r2SCAN meta-GGA predicts that L12 TiCo3 [Pm-3m, cubic] (-2.4% biaxial strain in the (111) plane) (remark: doubtful) has a lowest q = 0 optical phonon frequency ν_opt (minus sign if imaginary) of 191.0 cm⁻¹.
HSE06 + SOC gives Cd2TeSe [P-4m2, tetragonal] a thermoelectric power of the undoped crystal at 600 K with density-of-states scattering of -938 μV K⁻¹ and a thermoelectric power of the undoped crystal at 900 K with density-of-states scattering of -629 μV K⁻¹.
r2SCAN + SOC predicts that W2FeB2 [Immm] has a μ_orb of W (spins ∥ a) of -0.011 μ_B and a μ_orb of Fe (spins ∥ a) of 0.150 μ_B.
r2SCAN+rVV10 gives MgTe2(100) covered by Au(111) a minimum atom–atom distance between film and substrate of 2.66 angstrom and a dipole potential step across the interface of 0.43 eV.
r2SCAN meta-GGA gives Y3Pd3Ga8 [Immm] a 450 nm reflectance of 55 %, a 550 nm reflectance of 58 %, a 633 nm reflectance of 59 % and a 650 nm reflectance of 59 %.
DFT (PBEsol) gives the rutile germanium oxide(100) surface [P4_2/mnm, tetragonal] (11.1 Å film) a computed direct band gap of 2.080 eV. In the lab, bulk GeO2 (rutile, P42/mnm) shows a band gap of 4.68 eV (10 K, optical absorption).
HSE06 hybrid DFT predicts that a Si dopant on a Sn site in amorphous SnO2 (mean over sites) (remark: this method missed its lab check; a learned potential made the glass; often inside a band) has an Et − EV, vertical transition +1 → 0 of 2.49 eV and a +1 → 0 charge transition level below the conduction band bottom, atoms fixed in the relaxed structure of charge state +1 of -0.20 eV.
sX-LDA predicts that Rb2VCl2Br4 [I4/mmm, tetragonal] (spins parallel) has a net magnetic moment μ of 0.11 μB/atom.
r2SCAN meta-GGA predicts that NaSm2IrO6 [P21/c] has an elastic modulus c46 of -4.2 GPa.
r2SCAN meta-GGA predicts that RbSc3O5 [Pnma, orthorhombic] has an E_above_hull of 0.0 meV/atom, a cohesive energy of 6.47 eV/atom and a density of 3.97 g/cm³.
r2SCAN+rVV10 predicts that Y6Te2Se [C2/m, monoclinic] has a compression modulus of 62 GPa.
r2SCAN meta-GGA predicts that Sc3Co2Ga4 [C2/m, monoclinic] has a mean atomic volume of 16.9 Å³ per atom.